With PET-OMat-S (machine-learned potential), we obtain for SrYIr4 [F-43m] (remark: without LO-TO splitting) a highest-frequency Γ mode without LO–TO splitting of 197 cm^-1.
Calculations on NaAlAsH [P6_3mc] with hybrid DFT (HSE06) (remark: without LO-TO splitting) yield a highest-frequency Γ mode without LO–TO splitting of 1668 cm^-1.
Calculations on AgNaSn2Br6 [R3] (with the lattice vectors of AgNaSn2Cl6) with DFT (r2SCAN) (remark: without LO-TO splitting) yield a highest-frequency Γ mode without LO–TO splitting of 198 cm^-1.
With DFT (r2SCAN), we obtain for Ca2ZnSi [Fm-3m] (remark: without LO-TO splitting) a highest-frequency Γ mode without LO–TO splitting of 213 cm^-1.
Calculations on SrClI [P4/nmm] with DFT-PBEsol (remark: without LO-TO splitting) yield a highest-frequency Γ mode without LO–TO splitting of 212 cm^-1.
Calculations on full-Heusler MnFe2Si (uniaxially strained by +1.5% along [001]) with PET-OMat-S (machine-learned potential) (remark: without LO-TO splitting) yield a highest-frequency Γ mode without LO–TO splitting of 338 cm^-1.
Calculations on CoPd5 [Cmmm] with hybrid DFT (HSE06) (remark: without LO-TO splitting) yield a highest-frequency Γ mode without LO–TO splitting of 219 cm^-1.
Calculations on chalcopyrite ZnSnAs2 [I-42d] (biaxial ε∥ = +0.5%, (001) plane) with DFT (r2SCAN) (remark: without LO-TO splitting) yield a highest-frequency Γ mode without LO–TO splitting of 233 cm^-1.
Calculations on Sr2RuGa [R3m] ((0001) in-plane biaxial strain of +1.5%, no out-of-plane cell relaxation) with DFT (r2SCAN) (remark: without LO-TO splitting) yield a highest-frequency Γ mode without LO–TO splitting of 226 cm^-1.
With MACE-MPA-0 (machine-learned potential), we obtain for MgBe5S2Te4 [P3m1] (remark: without LO-TO splitting) a highest-frequency Γ mode without LO–TO splitting of 574 cm^-1.
Calculations on Sr5Cr3O12F [P2_1] with r²SCAN+U (remark: without LO-TO splitting) yield a highest-frequency Γ mode without LO–TO splitting of 903 cm^-1.
With PET-OMat-S (machine-learned potential), we obtain for Ag2HgGeTe4 [I-42m] (remark: without LO-TO splitting) a highest-frequency Γ mode without LO–TO splitting of 203 cm^-1.
Calculations on C10H6N2O4 [P-1] with rVV10 (remark: without LO-TO splitting) yield a highest-frequency Γ mode without LO–TO splitting of 3184 cm^-1.
Calculations on Zn2PtO4 [P4322] with DFT (r2SCAN) (remark: without LO-TO splitting) yield a highest-frequency Γ mode without LO–TO splitting of 644 cm^-1.
Calculations on K2HOCl [P2_1/m] (under uniaxial strain of +2% in the [001] direction, other dimensions fixed) with DFT (r2SCAN) (remark: without LO-TO splitting) yield a highest-frequency Γ mode without LO–TO splitting of 3775 cm^-1.
Calculations on MgMn(SeO4)2 [I-4m2] with r²SCAN+U (remark: without LO-TO splitting) yield a highest-frequency Γ mode without LO–TO splitting of 891 cm^-1.
With DFT-PBEsol, we obtain for Be2SnSiP4 [I-4] (remark: without LO-TO splitting) a highest-frequency Γ mode without LO–TO splitting of 621 cm^-1.
Calculations on CaSnWO6 [P312] with MACE-MPA-0 (machine-learned potential) (remark: without LO-TO splitting) yield a highest-frequency Γ mode without LO–TO splitting of 745 cm^-1.
With r²SCAN+D3(BJ), we obtain for ZrTiTe4 [P2/m] (strained +5.4% in shear between [010] and [100]) (remark: without LO-TO splitting) a highest-frequency Γ mode without LO–TO splitting of 250 cm^-1.
With SOGGA11, we obtain for InAl2As2Bi [Pm] (remark: without LO-TO splitting) a highest-frequency Γ mode without LO–TO splitting of 365 cm^-1.
With r²SCAN+U, we obtain for Cr(SeO3)2 [P21/c] (remark: without LO-TO splitting) a highest-frequency Γ mode without LO–TO splitting of 827 cm^-1.
With r²SCAN+U, we obtain for Mg30NiVO32 [P4/mmm] (remark: without LO-TO splitting) a highest-frequency Γ mode without LO–TO splitting of 635 cm^-1.
Calculations on hcp Fe [P6_3/mmc] (biaxial ε∥ = -1.5%, (11-20) plane) with hybrid DFT (HSE06) (remark: without LO-TO splitting) yield a highest-frequency Γ mode without LO–TO splitting of 371 cm^-1.
With rVV10, we obtain for CuSiSO2 [Pmc2_1] (remark: without LO-TO splitting) a highest-frequency Γ mode without LO–TO splitting of 898 cm^-1.
Calculations on Ag2GeS2Te [Cmc2_1] (strained +4.5% in shear between [010] and [001]) with DFT-PBEsol (remark: without LO-TO splitting) yield a highest-frequency Γ mode without LO–TO splitting of 384 cm^-1.
With DFT-PBEsol, we obtain for Sr3ZrTi2O9 [P-3m1] (on the lattice of Ba3ZrTi2O9) (remark: without LO-TO splitting) a highest-frequency Γ mode without LO–TO splitting of 787 cm^-1.
Calculations on PtIn2 [Fm-3m] (biaxial ε∥ = +2.4%, (111) plane) with DFT (LDA) (remark: without LO-TO splitting) yield a highest-frequency Γ mode without LO–TO splitting of 150 cm^-1.
Calculations on A15 Cr3Ge (biaxial ε∥ = -4.5%, (111) plane) with DFT (r2SCAN) (remark: without LO-TO splitting) yield a highest-frequency Γ mode without LO–TO splitting of 371 cm^-1.
Calculations on KNaMg2Bi2 [P4mm] with vdW-DF2 (remark: without LO-TO splitting) yield a highest-frequency Γ mode without LO–TO splitting of 239 cm^-1.
With DFT (r2SCAN), we obtain for YNi4Sn [Cmmm] (remark: without LO-TO splitting) a highest-frequency Γ mode without LO–TO splitting of 310 cm^-1.
When NaV2O5 (alpha' high-temperature orthorhombic, Pmmn) is measured, the highest zone-centre phonon is 970 cm⁻¹ (single crystal, 300 K, polarized Raman scattering). Calculations on NaV2O5 [Pmn21] with r²SCAN+U (remark: has imaginary modes; without LO-TO splitting) yield a highest-frequency Γ mode without LO–TO splitting of 1009 cm^-1.
Calculations on AlCr5Se8 [F-43m] with DFT (r2SCAN) (remark: without LO-TO splitting) yield a highest-frequency Γ mode without LO–TO splitting of 322 cm^-1.